Computed values

monoclinic iron phosphorus trisulfide (FePS3) (space group C2/m, no. 12) by revPBE -> spin moment at the Fe site 3.31 Bohr magnetons; vs expt.: ordered moment 4.52 μB (monoclinic layered, single crystal, for Fe, 2 K, single-crystal neutron diffraction)
D03 Fe3Ga (space group Fm-3m) by HSE06 -> spin moment at the Fe site 3.24 Bohr magnetons; vs expt.: ordered moment 1.7 μB (for Fe)
L12-ordered PtFe3 by MS2 -> spin moment at the Fe site 2.72 Bohr magnetons, spin moment at the Pt site 0.11 Bohr magnetons; vs expt.: ordered moment 2.7 μB (for Fe), ordered moment 0.5 μB (Cu3Au type, for Pt, 4.2 K, atomically ordered)